Calculated properties

Within r2SCAN+rVV10 shifted to the HSE06 gap, LaYBr₆ in C2/m is found to have a refractive index in the long-wavelength limit of 1.89, an electronic dielectric constant of 3.56, a n(589 nm) of 1.94, a long-wavelength birefringence of 0.058, a 589 nm birefringence of 0.064 and an Abbe no. of 24.
Within r2SCAN shifted to the HSE06 gap, AcAlOsO₆ in P312 is found to have a refractive index in the long-wavelength limit of 2.33, an electronic dielectric constant of 5.44, a n(589 nm) of 1.96, a long-wavelength birefringence of 0.229, a 589 nm birefringence of 0.716 and a threshold energy for direct absorption of 1 per micrometer of 1.56 eV.
Within r2SCAN shifted to the HSE06 gap, Cu₂GaAlS₄ in I-4 is found to have a refractive index in the long-wavelength limit of 2.47, an electronic dielectric constant of 6.08, a n(589 nm) of 2.61, a long-wavelength birefringence of 0.014, a 589 nm birefringence of 0.011 and a threshold energy for direct absorption of 1 per micrometer of 2.74 eV.
NaLiPbCl₄ in Imma was studied in r2SCAN+rVV10 shifted to the HSE06 gap, where its refractive index in the long-wavelength limit equals 1.82, its electronic dielectric constant equals 3.32, its n(589 nm) equals 1.87, its long-wavelength birefringence equals 0.019, its 589 nm birefringence equals 0.022 and its Abbe no. equals 26.
Within r2SCAN shifted to the HSE06 gap, olivine-type LiLuSiO₄ is found to have a refractive index in the long-wavelength limit of 1.72, an electronic dielectric constant of 2.95, a n(589 nm) of 1.73, a long-wavelength birefringence of 0.020, a 589 nm birefringence of 0.021 and an Abbe no. of 67.
Within r2SCAN+rVV10 shifted to the HSE06 gap, Cs4GaCl5 in I4 is found to have a refractive index in the long-wavelength limit of 1.69, an electronic dielectric constant of 2.86, a n(589 nm) of 1.72, a long-wavelength birefringence of 0.005, a 589 nm birefringence of 0.006 and an Abbe no. of 28.
scheelite-type RbTcO₄ was studied in r2SCAN shifted to the HSE06 gap, where its refractive index in the long-wavelength limit equals 1.87, its electronic dielectric constant equals 3.50, its n(589 nm) equals 1.92, its long-wavelength birefringence equals 0.006, its 589 nm birefringence equals 0.006 and its Abbe no. equals 23.
TlCdTeCl in P3m1 was studied in r2SCAN shifted to the HSE06 gap + spin-orbit coupling, where its refractive index in the long-wavelength limit equals 2.47, its electronic dielectric constant equals 6.12, its n(589 nm) equals 2.83, its long-wavelength birefringence equals 0.240, its 589 nm birefringence equals 0.479 and its threshold energy for direct absorption of 1 per micrometer equals 2.21 eV.
Within r2SCAN+rVV10 shifted to the HSE06 gap, C₁₂H₉N₂O₅PV in P2₁/m is found to have a refractive index in the long-wavelength limit of 1.86, an electronic dielectric constant of 3.46, a n(589 nm) of 1.92, a long-wavelength birefringence of 0.451, a 589 nm birefringence of 0.509 and an Abbe no. of 16.
KNpF₈ in P4/nmm was studied in r2SCAN shifted to the HSE06 gap, where its refractive index in the long-wavelength limit equals 1.87, its electronic dielectric constant equals 3.49, its n(589 nm) equals 1.98, its long-wavelength birefringence equals 0.020, its 589 nm birefringence equals 0.010 and its Abbe no. equals 9.4.
Na2WO4 in Fd-3m was studied in r2SCAN shifted to the HSE06 gap, where its refractive index in the long-wavelength limit equals 1.79, its electronic dielectric constant equals 3.22, its n(589 nm) equals 1.82, its Abbe no. equals 40, its threshold energy for direct absorption of 1 per micrometer equals 6.76 eV and its computed absorption onset relative to the band gap equals 0.00 eV. In experiments on it, the refractive index is 1.679 (powder, at 589 nm, grain immersion).
C₄H₁₀Bi in P2₁/c was studied in r2SCAN+rVV10 shifted to the HSE06 gap, where its refractive index in the long-wavelength limit equals 1.98, its electronic dielectric constant equals 3.91, its n(589 nm) equals 2.09, its long-wavelength birefringence equals 0.113, its 589 nm birefringence equals 0.196 and its Abbe no. equals 10.
CaYPuO₆ in P-31c was studied in r2SCAN shifted to the HSE06 gap, where its refractive index in the long-wavelength limit equals 2.12, its electronic dielectric constant equals 4.49, its n(589 nm) equals 2.22, its long-wavelength birefringence equals 0.177, its 589 nm birefringence equals 0.199 and its Abbe no. equals 13.
Ac₂WN₄ in C2/m was studied in r2SCAN shifted to the HSE06 gap, where its refractive index in the long-wavelength limit equals 2.53, its electronic dielectric constant equals 6.39, its n(589 nm) equals 2.66, its long-wavelength birefringence equals 0.077, its 589 nm birefringence equals 0.093 and its Abbe no. equals 15.
Sr₆YMn(BO₃)₆ in P-1 was studied in r2SCAN+U shifted to the HSE06 gap, where its refractive index in the long-wavelength limit equals 1.74, its electronic dielectric constant equals 3.02, its n(589 nm) equals 1.76, its long-wavelength birefringence equals 0.062, its 589 nm birefringence equals 0.076 and its Abbe no. equals 41.
Within r2SCAN+rVV10 shifted to the HSE06 gap, (H3O)2SiF6·2H2O in P21/c is found to have a refractive index in the long-wavelength limit of 1.39, an electronic dielectric constant of 1.92, a n(589 nm) of 1.39, a long-wavelength birefringence of 0.019, a 589 nm birefringence of 0.020 and an Abbe no. of 120.
Ba₂Te₃ in P-1 was studied in r2SCAN+rVV10 shifted to the HSE06 gap, where its refractive index in the long-wavelength limit equals 2.87, its electronic dielectric constant equals 8.24, its long-wavelength birefringence equals 1.342, its 589 nm birefringence equals 4.498 and its threshold energy for direct absorption of 1 per micrometer equals 1.76 eV.
Within r2SCAN shifted to the HSE06 gap, K₂Li₂PdO₄ in C2/m is found to have a refractive index in the long-wavelength limit of 2.14, an electronic dielectric constant of 4.59, a n(589 nm) of 2.27, a long-wavelength birefringence of 0.258, a 589 nm birefringence of 0.319 and an Abbe no. of 11.
Within r2SCAN shifted to the HSE06 gap, BaSeF₆ in R-3m is found to have a refractive index in the long-wavelength limit of 1.71, an electronic dielectric constant of 2.94, a n(589 nm) of 1.74, a long-wavelength birefringence of 0.034, a 589 nm birefringence of 0.031 and an Abbe no. of 32.
CsLiCeO3 in Cmcm was studied in r2SCAN shifted to the HSE06 gap, where its refractive index in the long-wavelength limit equals 1.90, its electronic dielectric constant equals 3.61, its n(589 nm) equals 1.95, its long-wavelength birefringence equals 0.180, its 589 nm birefringence equals 0.204 and its Abbe no. equals 26.
Within r2SCAN shifted to the HSE06 gap, KNaGa2H8 in R-3m is found to have a refractive index in the long-wavelength limit of 1.69, an electronic dielectric constant of 2.86, a n(589 nm) of 1.72, a long-wavelength birefringence of 0.018, a 589 nm birefringence of 0.021 and an Abbe no. of 30.
GaAlO₃ in R32 was studied in r2SCAN shifted to the HSE06 gap, where its refractive index in the long-wavelength limit equals 1.81, its electronic dielectric constant equals 3.28, its n(589 nm) equals 1.83, its long-wavelength birefringence equals 0.026, its 589 nm birefringence equals 0.027 and its Abbe no. equals 67.
Within r2SCAN shifted to the HSE06 gap, RbK₅F₆ in C2/m is found to have a refractive index in the long-wavelength limit of 1.40, an electronic dielectric constant of 1.96, a n(589 nm) of 1.41, a long-wavelength birefringence of 0.000, a 589 nm birefringence of 0.000 and an Abbe no. of 99.
PbCl₆F₂ in P-1 was studied in r2SCAN+rVV10 shifted to the HSE06 gap, where its refractive index in the long-wavelength limit equals 1.89, its electronic dielectric constant equals 3.59, its n(589 nm) equals 2.03, its long-wavelength birefringence equals 0.419, its 589 nm birefringence equals 0.526 and its threshold energy for direct absorption of 1 per micrometer equals 2.36 eV.
K₃Ac₂NpS₆ in C2/m was studied in r2SCAN+rVV10 shifted to the HSE06 gap, where its refractive index in the long-wavelength limit equals 2.13, its electronic dielectric constant equals 4.55, its n(589 nm) equals 2.28, its long-wavelength birefringence equals 0.164, its 589 nm birefringence equals 0.276 and its threshold energy for direct absorption of 1 per micrometer equals 2.37 eV.
CeNiCl6 in P-31m was studied in r2SCAN+U+rVV10 shifted to the HSE06 gap, where its refractive index in the long-wavelength limit equals 1.92, its electronic dielectric constant equals 3.70, its n(589 nm) equals 2.02, its long-wavelength birefringence equals 0.190, its 589 nm birefringence equals 0.243 and its Abbe no. equals 10.
Within r2SCAN shifted to the HSE06 gap, RbLuO₂ in R-3m is found to have a refractive index in the long-wavelength limit of 1.86, an electronic dielectric constant of 3.45, a n(589 nm) of 1.89, a long-wavelength birefringence of 0.055, a 589 nm birefringence of 0.059 and an Abbe no. of 43.
Cu2InAlTe4 in I-4 was studied in r2SCAN+rVV10 shifted to the HSE06 gap, where its refractive index in the long-wavelength limit equals 3.00, its electronic dielectric constant equals 9.01, its n(589 nm) equals 3.62, its long-wavelength birefringence equals 0.039, its 589 nm birefringence equals 0.005 and its threshold energy for direct absorption of 1 per micrometer equals 1.58 eV.
Within r2SCAN+rVV10 shifted to the HSE06 gap, Tl₂Y₂US₆ in C2/m is found to have a refractive index in the long-wavelength limit of 2.29, an electronic dielectric constant of 5.26, a n(589 nm) of 2.39, a long-wavelength birefringence of 0.045, a 589 nm birefringence of 0.063 and a threshold energy for direct absorption of 1 per micrometer of 2.70 eV.
Within r2SCAN shifted to the HSE06 gap, Cs₂RhCl₂F₄ in I4/mmm is found to have a refractive index in the long-wavelength limit of 1.71, an electronic dielectric constant of 2.93, a n(589 nm) of 1.76, a long-wavelength birefringence of 0.154, a 589 nm birefringence of 0.178 and a threshold energy for direct absorption of 1 per micrometer of 4.60 eV.
In₃UI₂Br₆ in C2/m was studied in r2SCAN+U shifted to the HSE06 gap, where its refractive index in the long-wavelength limit equals 2.55, its electronic dielectric constant equals 6.49, its n(589 nm) equals 2.02, its long-wavelength birefringence equals 0.597, its 589 nm birefringence equals 0.468 and its threshold energy for direct absorption of 1 per micrometer equals 0.61 eV.
CaCuF₄ in I4/mcm was studied in r2SCAN shifted to the HSE06 gap, where its refractive index in the long-wavelength limit equals 1.48, its electronic dielectric constant equals 2.20, its n(589 nm) equals 1.49, its long-wavelength birefringence equals 0.023, its 589 nm birefringence equals 0.026 and its Abbe no. equals 86.